When rutile RuO<sub>2</sub> (+1.12% [100]/[001] shear strain) is calculated with PBEsol+DMFT, the electronic heat capacity coefficient γ is 13.596 mJ/(mol K²). Measurements on RuO2 (P42/mnm) find a Sommerfeld coefficient of 5.13 mJ/(mol K²) (from 1.1 to 10 K, from the heat capacity, on a single crystal). We ran PBEsol+DMFT on VW3Rh8 (space group C2/m) and found that its electronic heat capacity coefficient γ is 21.92 mJ/(mol K²). When monoclinic HfTiZr<sub>2</sub>O<sub>2</sub> (space group #6) (ordered, space group Pm, 62% unlike pairs) is calculated with PBEsol+DMFT, the electronic heat capacity coefficient γ is 4.632 mJ/(mol K²). We ran PBEsol+DMFT on tetragonal Hf<sub>2</sub>Pt<sub>2</sub>Co<sub>2</sub>ZnGa (space group #115) (under 1.5 GPa) and found that its electronic heat capacity coefficient γ is 48.872 mJ/(mol K²).